Simulation summary

r²SCAN+rVV10 gives BaMgGeH (P4/nmm) a mass per unit volume of 4.18 g/cm3, a ΔE vs. competing phases of 102 meV atom⁻¹, an atomization energy per atom of 3.12 eV atom⁻¹ and a Fermi-level density of states of 0.55 per eV per atom.
DFT (r2SCAN) predicts that trigonal K2Ag3Au3S4 (P-3m1) has a mass per unit volume of 5.73 g/cm3, a ΔE vs. competing phases of 40 meV atom⁻¹ and an atomization energy per atom of 3.18 eV atom⁻¹.
DFT (r2SCAN) predicts that SrRh5 (P6/mmm) (no spin) has a mass per unit volume of 9.61 g/cm3, an atomization energy per atom of 4.88 eV atom⁻¹ and a Fermi-level density of states of 1.28 per eV per atom.
DFT-PBE gives orthorhombic SmRhSe3 (Pnma) a mass per unit volume of 7.57 g/cm3 and a ΔE vs. competing phases of 16 meV atom⁻¹.
DFT (r2SCAN) predicts that tetragonal Tl2AgGaF6 (I4/m) has a mass per unit volume of 7.32 g/cm3, a ΔE vs. competing phases of -22 meV atom⁻¹ and an atomization energy per atom of 3.75 eV atom⁻¹.
DFT-PBE gives orthorhombic NiRh2 (Immm) a mass per unit volume of 11.20 g/cm3, a ΔE vs. competing phases of 30 meV atom⁻¹, an atomization energy per atom of 5.37 eV atom⁻¹ and a Fermi-level density of states of 1.78 per eV per atom.
r²SCAN+U gives orthorhombic Ag3CrO4 (Amm2) a mass per unit volume of 6.21 g/cm3 and a ΔE vs. competing phases of 104 meV atom⁻¹.
r²SCAN+rVV10 predicts that monoclinic Mn2TiO6 (Pm) has a mass per unit volume of 4.71 g/cm3, a ΔE vs. competing phases of 36 meV atom⁻¹ and an atomization energy per atom of 5.69 eV atom⁻¹.
DFT (r2SCAN) predicts that trigonal NaCu4S4 (P-3m1) has a mass per unit volume of 4.46 g/cm3, a ΔE vs. competing phases of 8 meV atom⁻¹, an atomization energy per atom of 3.64 eV atom⁻¹ and a Fermi-level density of states of 0.24 per eV per atom.
DFT-PBE predicts that hexagonal BC (P63mc) has a mass per unit volume of 2.80 g/cm3, a ΔE vs. competing phases of 563 meV atom⁻¹, an atomization energy per atom of 6.56 eV atom⁻¹ and a Fermi-level density of states of 0.28 per eV per atom.
DFT (r2SCAN) gives monoclinic NaCuVF6 (Pc) a mass per unit volume of 3.57 g/cm3, a ΔE vs. competing phases of 52 meV atom⁻¹ and an atomization energy per atom of 4.37 eV atom⁻¹.
r²SCAN+rVV10 predicts that trigonal Cs3CoFeO5 (P3m1) has a mass per unit volume of 4.16 g/cm3 and an atomization energy per atom of 4.23 eV atom⁻¹.
DFT-PBE predicts that tetragonal Cs4Ag2O (I4/mmm) has a mass per unit volume of 3.71 g/cm3, a ΔE vs. competing phases of 64 meV atom⁻¹ and an atomization energy per atom of 1.96 eV atom⁻¹.
r²SCAN+rVV10 gives tetragonal Zr2Ni2GaSb (P-4m2) a mass per unit volume of 7.62 g/cm3 and an atomization energy per atom of 5.38 eV atom⁻¹.
DFT (r2SCAN) gives monoclinic calcium tantalum oxynitride (Cc) a mass per unit volume of 7.32 g/cm3 and an atomization energy per atom of 6.71 eV atom⁻¹.
DFT (r2SCAN) predicts that hexagonal Li11N4 (P-6m2) has a mass per unit volume of 1.25 g/cm3, a ΔE vs. competing phases of 61 meV atom⁻¹, an atomization energy per atom of 2.82 eV atom⁻¹ and a Fermi-level density of states of 0.23 per eV per atom.
DFT (r2SCAN) gives triclinic Li2Mg5Ni3O10 (P-1) a mass per unit volume of 4.40 g/cm3, a ΔE vs. competing phases of 21 meV atom⁻¹ and an atomization energy per atom of 4.92 eV atom⁻¹.
r²SCAN+rVV10 predicts that RbScTiO4 (P-1) has a mass per unit volume of 4.03 g/cm3, a ΔE vs. competing phases of 20 meV atom⁻¹ and an atomization energy per atom of 6.32 eV atom⁻¹.
DFT (r2SCAN) gives tetragonal Pt2CuGa4 (P4/mmm) a mass per unit volume of 11.17 g/cm3, an atomization energy per atom of 4.26 eV atom⁻¹ and a Fermi-level density of states of 0.341 per eV per atom.
DFT (r2SCAN) gives CaP5 (P21/m) a mass per unit volume of 2.55 g/cm3, an atomization energy per atom of 3.57 eV atom⁻¹ and a Fermi-level density of states of 0.241 per eV per atom.
DFT-PBEsol predicts that rhombohedral NaScSe2 (R-3m) has a mass per unit volume of 4.173 g/cm3, an avg. NN distance rNN of 2.766 Å, a lattice constant a of 3.886 Å, a unit-cell parameter c of 20.62 Å and a mean bond length between the Sc site and its 6 nearest neighbours of 2.702 Å. When it is measured, a = 3.919 Å (single crystal, single-crystal XRD).
DFT (r2SCAN) gives orthorhombic barium sulfide (Cmcm) a mass per unit volume of 4.57 g/cm3, a ΔE vs. competing phases of 134 meV atom⁻¹ and an atomization energy per atom of 4.79 eV atom⁻¹. In experiments on BaS (Fm-3m), the cohesive energy is 4.718 eV per atom. In experiments on BaS (cubic, Fm-3m), the density is 4.25 g/cm³ (298 K).
DFT (r2SCAN) gives trigonal Ti2Ag2O (P-3m1) a mass per unit volume of 7.60 g/cm3, an atomization energy per atom of 4.60 eV atom⁻¹ and a Fermi-level density of states of 0.586 per eV per atom.
r²SCAN+rVV10 predicts that tetragonal BaIr2P2 (I4/mmm) has a mass per unit volume of 9.83 g/cm3, a ΔE vs. competing phases of 22 meV atom⁻¹, an atomization energy per atom of 5.87 eV atom⁻¹ and a Fermi-level density of states of 0.48 per eV per atom.
DFT (r2SCAN) gives tetragonal TbSF (P4/nmm) a mass per unit volume of 7.11 g/cm3 and a ΔE vs. competing phases of -31 meV atom⁻¹. In the lab, TbSF (P4/nmm) shows a density of 7.04 g/cm³ (tetragonal PbFCl type, X-ray density).
DFT (r2SCAN) predicts that ScNi2In (Fm-3m) has a mass per unit volume of 7.65 g/cm3, a ΔE vs. competing phases of 0 meV atom⁻¹, an atomization energy per atom of 4.39 eV atom⁻¹ and a Fermi-level density of states of 0.58 per eV per atom.
DFT (r2SCAN) predicts that trigonal NaBeAlF6 (P-31c) has a mass per unit volume of 3.04 g/cm3, a ΔE vs. competing phases of 81 meV atom⁻¹ and an atomization energy per atom of 5.02 eV atom⁻¹.
DFT (r2SCAN) gives tetragonal YFe2H5 (P4/nmm) a mass per unit volume of 5.03 g/cm3, a ΔE vs. competing phases of 193 meV atom⁻¹, an atomization energy per atom of 3.33 eV atom⁻¹ and a Fermi-level density of states of 0.16 per eV per atom.
r²SCAN+rVV10 predicts that rhombohedral MgCoSe2 (R3m) has a mass per unit volume of 4.24 g/cm3, a ΔE vs. competing phases of 80 meV atom⁻¹ and an atomization energy per atom of 3.86 eV atom⁻¹.
DFT-PBE gives trigonal Rh2IrSi2 (P-3m1) (without spin polarization) a mass per unit volume of 10.60 g/cm3, an atomization energy per atom of 6.32 eV atom⁻¹ and a Fermi-level density of states of 0.25 per eV per atom.
r²SCAN+D4 gives triclinic Hg7Al2Cl8 (P-1) a mass per unit volume of 6.20 g/cm3 and a ΔE vs. competing phases of 6 meV atom⁻¹.
DFT (r2SCAN) predicts that rhombohedral LiHoSe2 (R-3m) has a mass per unit volume of 5.98 g/cm3 and a ΔE vs. competing phases of -56 meV atom⁻¹.